V3O5 (P2/c)
functional: r2SCAN+U
C46: 3.1 GPa

C16H20O2S (P-1, no. 2)
functional: HSE06
theoretical band-gap energy: 4.82 eV

ordered Sn0.5Ge0.5 (0 1 1) surface (P2_1/m, no. 11)
functional: r²SCAN
work function: 4.50 eV

Ba3GaN3 (P6_3/m, no. 176)
functional: r²SCAN
one-dimensional rms displacement of Ba atoms at 298 K: 0.106 Å
one-dimensional rms displacement of Ga atoms at 298 K: 0.097 Å
one-dimensional rms displacement of N atoms at 298 K: 0.116 Å

CsCl-type ZrIr
functional: r2SCAN+rVV10
spin moment of iridium: 0.00 Bohr magnetons

Sc3Ni4Sn2Si2 (Immm, no. 71)
functional: r²SCAN
remark: metallic, and in good metals electrons carry most of the heat
B/G: 1.62
longitudinal speed of sound: 6.02 km s⁻¹
transverse speed of sound: 3.50 km s⁻¹
Debye velocity: 3.89 km s⁻¹
Debye characteristic temperature: 460 K
minimum lattice thermal conductivity: 1.1 W/m·K

HfNi (Pnma, no. 62)
functional: r²SCAN
formation energy from the elements: -0.49 eV/atom
experiment: HfNi (Cmcm): formation enthalpy = -96.7 kJ/mol (by direct synthesis calorimetry)

FeGa2Se4 (I-4, no. 82)
functional: vdW-DF2
electronic density of states near the Fermi level (within about 0.2 eV): 0.527 states/eV per atom
degree of spin polarisation around EF: -98.80 %
maximum site-projected spin moment: 3.229 Bohr magnetons

RhSi3P2 (P1, no. 1)
functional: r²SCAN
shear modulus μ: 87.0 GPa
Young's modulus of elasticity: 213 GPa
Poisson coefficient: 0.22
volumetric mass density: 4.15 g/cm³
bulk modulus (K): 126 GPa
Ranganathan–Ostoja-Starzewski anisotropy index: 0.79

BaCm2O4 (Pnma, no. 62)
functional: r²SCAN
E_hull: 0.0 meV per atom
E_coh per atom: 6.31 eV/atom
volumetric mass density: 9.82 g/cm³
M_tot: 0.00 μB per formula unit
formation energy with SOC: -3.302 eV/atom

Fe4Rh2Pd5 (C2/m, no. 12)
functional: r²SCAN
saturation magnetization: 1.24 T
P(EF): -55 %

La2RhIrIn4 (Amm2)
functional: r²SCAN
C44: 13.1 GPa
C55: 44.7 GPa
C66: 63.7 GPa